potassium cesium antimonide (CsK$_2$Sb) (Fm$\bar{3}$m)
functional: r2SCAN+rVV10
min ω$_{opt}$(Γ): 56 cm^-1
max. Gamma-point phonon frequency (incl. LO/TO splitting): 126 cm^-1

zinc blende indium(III) phosphide (F$\bar{4}$3m), (110) surface plane, d$_{slab}$ = 12.6 Å
functional: HSE06@PBE
surface ionization energy: 5.58 eV
measured: surface ionisation energy 5.68 eV (single crystal, (110) face, photoelectric threshold)

Si$_2$GeSn (Pmm2)
functional: r2SCAN
lowest optical-branch frequency at the BZ center (negative for an imaginary mode): 86.84 cm^-1

barium cerium aluminum oxide BaCeAl$_2$O$_6$ (P4/mmm)
functional: r2SCAN
mean atomic volume: 11.0 Å3/atom

RbSiON (Iba2)
functional: r2SCAN
energy above the convex hull of competing phases: 10 meV atom⁻¹

ScNiBC (P4/nmm)
functional: r2SCAN+rVV10
ΔH$_f$: -0.65 eV atom⁻¹

hcp strontium
functional: PBEsol
lowest optical-branch frequency at the BZ center (negative for an imaginary mode): 40.85 cm^-1

lead calcium oxide PbCa$_3$O$_4$ (C2/m)
functional: revTPSS
remark: doubtful: it includes the strain energy of another functional's geometry
ΔH$_f$: -2.50 eV atom⁻¹

lithium tantalum sulfide LiTa$_2$S$_4$ (P$\bar{3}$m1)
functional: r2SCAN+rVV10
calculated band gap: 0.00 eV

marcasite-type iron diselenide (Pnnm), at a pressure of 4 GPa
functional: PBEsol
lowest optical-branch frequency at the BZ center (negative for an imaginary mode): 151.8 cm^-1
lattice thermal conductivity (κ$_{xx}$ + κ$_{yy}$ + κ$_{zz}$)/3 at 300 K: 35.99 W/(m·K)
isotopically pure lattice thermal conductivity κ$_{pure}$ at 300 K, averaged over x, y and z: 42.90 W/(m·K)
measured: FeSe2 (Pnnm) at ambient pressure: thermal conductivity 7.96 W/(m K) (polycrystal, 99.7% dense, 300 K, less the electrons' part, laser flash)

silver bismuth tin telluride AgBiSn$_3$Te$_5$ (R3m)
functional: HSE06
calculated band gap: 0.38 eV

LuPdCd intermetallic (P$\bar{6}$2m)
functional: r2SCAN
mean atomic volume: 20.6 Å3/atom

PbCrS2Cl (Pnma)
functional: PBE
calculated density: 5.36 g/cm3
energy above the convex hull of competing phases: 110 meV atom⁻¹
cohesive energy (E$_{coh}$): 3.65 eV atom⁻¹

indium gallium selenide InGaSe$_2$ (Cm), 2D sheet, 2-layer
functional: PBE+D3(BJ)
remark: doubtful
surface ionization energy: 5.52 eV

YMn2O5(OH) (Cm)
functional: r2SCAN+rVV10
ΔH$_f$: -2.43 eV atom⁻¹

B2 YCu
functional: PBE
mean atomic volume: 21.1 Å3/atom